BaTe (cubic, Fm-3m, 8 atoms per cell, 298 K) by measurement -> volume of the unit cell 343.6 Å³
YbAl3 (Cu3Au type, Pm-3m, 4 atoms per cell) by measurement -> volume of the unit cell 74.19 Å³
Fe5PB2 (tetragonal Cr5B3-type, I4/mcm, 32 atoms per cell, diffraction) by measurement -> volume of the unit cell 310.5 Å³
Ba2Cr7O14 (R-3m, hexagonal axes, Z = 3, diffraction) by measurement -> volume of the unit cell 768.3 Å³
Th (Im-3m, 2 atoms per cell, diffraction) by measurement -> volume of the unit cell 69.43 Å³
ZrSiO4 (I41/amd, 24 atoms per cell, synchrotron powder X-ray diffraction) by measurement -> volume of the unit cell 261.6 Å³
NdHO (P4/nmm, 24 atoms per cell, neutron powder diffraction) by measurement -> volume of the unit cell 342.5 Å³
CuPd (B2 (CsCl type), Pm-3m, Z = 1) by measurement -> volume of the unit cell 26.7 Å³